Calculated properties

rhombohedral K3B6O10Br [R3m] | PBE+D3 | volume: 13.2 Å^3/atom; vs experiment: volume 13.12 Å³/atom (296 K, diffraction)
tetragonal Fe3PtNi12 [P4/mmm] | r²SCAN+rVV10 | volume: 11.0 Å^3/atom
Zr3NiO [Cmcm], +1.5% biaxial strain in the (010) plane | hybrid DFT (HSE06) | volume: 16.2 Å^3/atom
rhombohedral Hf21TlC14Sb13N [R3] | DFT (r2SCAN) | volume: 20.7 Å^3/atom
rhombohedral KNbO3 [R3m], -1.5% biaxial strain in the (11-20) plane | SCAN+rVV10 | volume: 12.6 Å^3/atom; vs experiment: unstrained KNbO3 (P4mm): volume 12.98 Å³/atom (diffraction)
Ti3Rh6In2Sn [Immm] | MACE-MPA-0 (machine-learned potential) | volume: 15.8 Å^3/atom
tetragonal NbPd3Pt4 [I4/mmm] | DFT (r2SCAN) | volume: 15.3 Å^3/atom
rhombohedral Ir3Au2 [R-3m] | DFT (r2SCAN) | volume: 15.4 Å^3/atom
monoclinic Cu3AlSiSe5 [Cc] | hybrid DFT (HSE06) | volume: 21.5 Å^3/atom
cubic MgRhAgGa [F-43m] | DFT (PBEsol) | volume: 15.0 Å^3/atom
GdFeO3 [Pnma] | DFT (r2SCAN) | volume: 11.5 Å^3/atom; vs experiment: volume 11.50 Å³/atom (diffraction)
monoclinic TiNi2Pd6 [C2/m] | DFT (r2SCAN) | volume: 14.0 Å^3/atom
monoclinic Yb5Ru2O12 [C2/m] | DFT (r2SCAN) | volume: 12.6 Å^3/atom
orthorhombic GeSi5 [Imm2], uniaxial [001] strain of +2% | MACE-MPA-0 (machine-learned potential) | volume: 21.0 Å^3/atom
tetragonal LaRhSi [P4/nmm] | DFT (r2SCAN) (remark: doubtful: it relaxed to a cell whose proportions differ from the given one's by over 8%) | volume: 22.1 Å^3/atom
GePTe3 [R-3] | rVV10 | volume: 30.9 Å^3/atom
In7RuV8O32 [C2/m] | hybrid DFT (HSE06) | volume: 13.4 Å^3/atom
BiSeI [Pnma] | revPBE+D3 | volume: 30.9 Å^3/atom; vs experiment: volume 32.34 Å³/atom (293 K, diffraction)
Ca3La2Au2 [C2/m] | DFT (r2SCAN) | volume: 32.2 Å^3/atom
monoclinic Hf2PtSe4Te2 [Cm] | rev-vdW-DF2 | volume: 25.8 Å^3/atom
rhombohedral BiSb3Te3 [R-3m] | r²SCAN+rVV10 | volume: 32.9 Å^3/atom
calcite-type ScBO3 | DFT (r2SCAN) | volume: 10.0 Å^3/atom; vs experiment: volume 9.93 Å³/atom (diffraction)
tetragonal NaInGeS4 [I-4] | hybrid DFT (HSE06) | volume: 27.0 Å^3/atom
T′-Sm2CuO4 [I4/mmm] | DFT (r2SCAN) | volume: 13.1 Å^3/atom